Computed values

Q: What does DFT-LDA give for a neutral carbon vacancy (V_C) (next to 4 Hf and 2 Zr) in Hf2Zr2C3 (space group P-1) (28-site supercell)?
A: The density of states N(E) averaged over approximately E_F ± 0.4 eV is 0.385 states/eV per atom.

Q: What does rSCAN give for Hf3Pd4Si4 (space group Immm)?
A: The density of states N(E) averaged over approximately E_F ± 0.4 eV is 0.306 states/eV per atom.

Task: estimate the HISS result for Ir14PtAl3 (space group Pm) (two dopants in close proximity).
Answer: density of states N(E) averaged over approximately E_F ± 0.4 eV 0.562 states/eV per atom

Q: What does TM give for a neutral oxygen vacancy (V_O) in BiTeS2O (space group P4/nmm) (40-site supercell)?
A: The density of states N(E) averaged over approximately E_F ± 0.4 eV is 0.190 states/eV per atom.

Task: estimate the DFT (PBEsol) result for AuIn (space group Pnma).
Answer: density of states N(E) averaged over approximately E_F ± 0.4 eV 0.305 states/eV per atom

Task: estimate the rVV10 result for a neutral lithium interstitial defect (Li_i) in HfPt4S2Se8 (space group P-3m1) (45-site supercell).
Answer: density of states N(E) averaged over approximately E_F ± 0.4 eV 0.300 states/eV per atom

Task: estimate the DFT (PBEsol) result for a neutral vanadium vacancy (Vac_V) (14-fold site) in V6Ga2C (space group I4/mmm) (36-site supercell) (remark: doubtful: the average over energy may be far from the value at the Fermi level itself, and can even change the other way).
Answer: density of states N(E) averaged over approximately E_F ± 0.4 eV 0.803 states/eV per atom

Task: estimate the HISS result for a neutral tantalum-on-niobium antisite defect (Ta_Nb) in Ta3NbC2N2 (space group P-6m2) (32-site supercell).
Answer: density of states N(E) averaged over approximately E_F ± 0.4 eV 0.415 states/eV per atom

Q: What does HSE06 hybrid DFT give for a neutral nickel vacancy (V_Ni) in Sc5RuNi2 (space group I4/mcm) (32-site supercell)?
A: The density of states N(E) averaged over approximately E_F ± 0.4 eV is 0.638 states/eV per atom.

Q: What does r2SCAN meta-GGA give for a neutral antimony vacancy (V_Sb) in Pd5Cu2Sb (space group C2/m) (32-site supercell) (remark: doubtful: the average over energy may be far from the value at the Fermi level itself, and can even change the other way)?
A: The density of states N(E) averaged over approximately E_F ± 0.4 eV is 0.636 states/eV per atom.

Task: estimate the MS-PBEl result for a germanium-on-aluminum substitution (Ge_Al) (next to 2 Al, 4 B and 8 Ru) in Ru4Al3B2 (space group P4/mmm) (site fraction 1/12).
Answer: density of states N(E) averaged over approximately E_F ± 0.4 eV 0.243 states/eV per atom

Task: estimate the DFT (PBEsol) result for AlB2-type ZrB2.
Answer: density of states N(E) averaged over approximately E_F ± 0.4 eV 0.103 states/eV per atom, polycrystalline shear modulus in the Voigt-Reuss-Hill approximation 243.0 GPa, modulus of elasticity (Hill average) 551.0 GPa, elastic tensor component C11 586.3 GPa, elastic tensor component C12 57.85 GPa and elastic tensor component C13 129.3 GPa
Experiment gives it a shear modulus of 225 GPa (298 K, common value for TiB2, ZrB2 and HfB2), a Young's modulus of 495 GPa (polycrystal, 97% dense, elastic modulus from nanoindentation), a C11 of 567.8 GPa (single crystal, 300 K), a C12 of 57 GPa (hexagonal) and a C13 of 120.5 GPa (single crystal, 300 K).

Q: What does HSE06 hybrid DFT give for MgCuPtZn3 (space group Amm2)?
A: The density of states N(E) averaged over approximately E_F ± 0.4 eV is 0.311 states/eV per atom, the max. Γ phonon freq. (computed cell) is 296.6 cm⁻¹ and the excess enthalpy over a mechanical mixture of P6/mmm MgPt2Zn3 and P6/mmm MgCu2Zn3 is -28.38 meV/atom.

Task: estimate the vdW-DF-cx result for Hf4ZrSe8Te2 (space group P3m1).
Answer: density of states N(E) averaged over approximately E_F ± 0.4 eV 0.203 states/eV per atom

Q: What does r2SCAN+SOC give for Ba2NiSi3 (space group P-62m)?
A: The density of states N(E) averaged over approximately E_F ± 0.4 eV is 0.343 states/eV per atom.

Task: estimate the DFT (PBEsol) result for a neutral copper vacancy (V_Cu) in Ti2Pt2Cu2InAl (space group P-4m2) (32-site supercell).
Answer: density of states N(E) averaged over approximately E_F ± 0.4 eV 0.474 states/eV per atom